DFT (r2SCAN) predicts that SrY2AgAu2In3 in Amm2 has an energy above the hull (EAH) of 34 meV per atom, an atomization energy per atom of 3.69 eV per atom, a DOS(EF) of 0.40 per eV per atom, a bare Sommerfeld coefficient of 8.46 mJ/(mol K²), a crystallographic density Dx of 8.60 g cm⁻³ and a formation energy per atom including spin-orbit coupling of -0.712 eV per atom. r²SCAN+U predicts that CuMn7(PO4)12 in P1 has an energy above the hull (EAH) of 108 meV per atom, a DOS(EF) of 0.32 per eV per atom, a bare Sommerfeld coefficient of 52.4 mJ/(mol K²) and a crystallographic density Dx of 3.41 g cm⁻³. r²SCAN+rVV10 predicts that glassy As-Se-Ga (33 at.% Se and 17 at.% Ga, balance As) (remark: a learned potential made the glass) has a vibrational entropy at 300 K of 4.59 k_B per atom and a zero-point energy of 28.3 meV per atom. PBEsol+DMFT gives Ti2TaAl in Fm-3m, No. 225 an electronic heat capacity coefficient of 9.564 mJ/(mol K²). PBEsol+DMFT at 600 K, paramagnetic predicts that distrontium rhodate in I4/mmm, No. 139 has a m*/m_DFT from DMFT of 1.53, a Sommerfeld constant per formula unit calculated within DMFT of 18.1 mJ/(mol K²), a maximum DMFT instantaneous local moment √⟨m_z²⟩ of 1.37 Bohr magnetons, a maximum single-axis long-lived local moment of the paramagnetic phase from DMFT of 0.42 Bohr magnetons and a paramagnetic DMFT band gap of 0.0 eV. In the lab, Sr2RhO4 (I41/acd) shows a Sommerfeld coefficient of 17.71 mJ/(mol K²) (from 1.5 to 7 K, from the heat capacity, on a single crystal). DFT (r2SCAN) predicts that Ti3PS3 in I4132, No. 214 has an energy above the hull (EAH) of 51 meV per atom, an atomization energy per atom of 5.25 eV per atom, a DOS(EF) of 0.30 per eV per atom, a bare Sommerfeld coefficient of 4.97 mJ/(mol K²) and a crystallographic density Dx of 3.76 g cm⁻³. PBEsol+DMFT predicts that CoPt4Pd in P4/mmm, No. 123 has an electronic heat capacity coefficient of 76.56 mJ/(mol K²). DFT (r2SCAN) predicts that Ba2Zn3Al2 in C2/m has an energy above the hull (EAH) of 116 meV per atom, an atomization energy per atom of 2.40 eV per atom, a DOS(EF) of 0.57 per eV per atom, a bare Sommerfeld coefficient of 9.45 mJ/(mol K²) and a crystallographic density Dx of 4.97 g cm⁻³. DFT (r2SCAN) gives MoNi6Rh in Fmmm, No. 69 an energy above the hull (EAH) of 88 meV per atom, an atomization energy per atom of 4.85 eV per atom, a DOS(EF) of 0.90 per eV per atom, a bare Sommerfeld coefficient of 16.96 mJ/(mol K²) and a crystallographic density Dx of 9.98 g cm⁻³. DFT (r2SCAN) predicts that LuInO3 in P63cm, No. 185 has a CV at 50 K of 19.0 J/(mol K), a CV at 100 K of 45.5 J/(mol K), a CV at 200 K of 81.5 J/(mol K), a CV at 298 K of 100.0 J/(mol K), a CV at 600 K of 117.5 J/(mol K) and a CV at 1000 K of 122.0 J/(mol K). DFT (r2SCAN) gives ZrMoFe in Amm2, No. 38 an energy above the hull (EAH) of 65 meV per atom, an atomization energy per atom of 5.43 eV per atom, a DOS(EF) of 0.72 per eV per atom, a bare Sommerfeld coefficient of 5.10 mJ/(mol K²) and a crystallographic density Dx of 8.10 g cm⁻³. DFT (r2SCAN) predicts that Hf3Zr2Ga3 in P63/mcm has an energy above the hull (EAH) of 20 meV per atom, an atomization energy per atom of 5.40 eV per atom, a DOS(EF) of 0.61 per eV per atom, a bare Sommerfeld coefficient of 11.44 mJ/(mol K²), a crystallographic density Dx of 9.69 g cm⁻³ and a formation energy per atom including spin-orbit coupling of -0.528 eV per atom. DFT (r2SCAN) predicts that In5Sn in R32, No. 155 has an atomization energy per atom of 2.49 eV per atom, a DOS(EF) of 0.47 per eV per atom, a bare Sommerfeld coefficient of 6.66 mJ/(mol K²), a crystallographic density Dx of 7.20 g cm⁻³ and a formation energy per atom including spin-orbit coupling of 0.053 eV per atom. DFT (r2SCAN) gives Nb2MnRh9 in P4/mmm, No. 123 an energy above the hull (EAH) of 4 meV per atom, an atomization energy per atom of 5.88 eV per atom, a DOS(EF) of 0.73 per eV per atom, a bare Sommerfeld coefficient of 20.8 mJ/(mol K²) and a crystallographic density Dx of 11.33 g cm⁻³. PBEsol+DMFT gives Mo2Ir3Co3 in Pm, No. 6 an electronic heat capacity coefficient of 29.600 mJ/(mol K²). DFT (r2SCAN) predicts that CuAuO2 in P63/mmc, No. 194 has an energy above the hull (EAH) of 0.0 meV per atom, an atomization energy per atom of 3.74 eV per atom, a DOS(EF) of 0.30 per eV per atom, a bare Sommerfeld coefficient of 2.80 mJ/(mol K²), a crystallographic density Dx of 10.37 g cm⁻³ and a formation energy per atom including spin-orbit coupling of -0.495 eV per atom.